Reported measurements

composition, source, unit cell volume [Å³]
"LaVO3 (GdFeO3-type orthorhombic perovskite, Pnma, 20 atoms per cell, 300 K)", measured, 242
"TeO2 (Pbca, 24 atoms per cell, diffraction)", measured, 369
"TiFe6Ge6 (P6/mmm, Z = 1, diffraction)", measured, 174
"PtMnSb (C1_b half-Heusler, F-43m, 12 atoms per cell)", measured, 238
"Co2Ta (C15, Fd-3m, Z = 8, 298 K)", measured, 309
"BiCuOSe (P4/nmm, 8 atoms per cell, powder XRD)", measured, 138
"Fe8N (I4/mmm, Z = 2)", measured, 206
"SrTb2O4 (Pnma, 28 atoms per cell, diffraction)", measured, 417
"Fe4MnSiB2 (alloy, I4/mcm, 32 atoms per cell, powder XRD)", measured, 321
"CsUO2(NO3)3 (R-3c, hexagonal axes, Z = 6, hexagonal cell)", measured, 1570
"Zr2CuSb3 (P-4m2, 6 atoms per cell, diffraction)", measured, 135
"H10C4INO (P21/c, Z = 4, 294 K, diffraction)", measured, 706